Computed values

PBEsol predicts that hcp hafnium metal (space group No. 194) (remark: doubtful) has an intrinsic resistivity at 300 K of 29.8 micro-ohm cm. Measurements on Hf (P63/mmc) find a resistivity of 35 μΩ cm (hcp, 298 K). PBEsol predicts that Hf₂Ge (space group No. 140) (under biaxial strain of +1.5% in the (001) plane) (remark: doubtful) has an intrinsic resistivity at 300 K of 27.4 micro-ohm cm. Experiment gives unstrained Hf2Ge (I4/mcm) a resistivity of 40 μΩ cm (polycrystal, 293 K, four-probe). PBEsol gives L12 scandium trialuminide (space group No. 221) (under biaxial strain of +2.4% in the (111) plane) an intrinsic resistivity at 300 K of 8.2 micro-ohm cm. PBEsol predicts that CaNi₂Si₂ (space group No. 139) has an intrinsic resistivity at 300 K of 12.5 micro-ohm cm.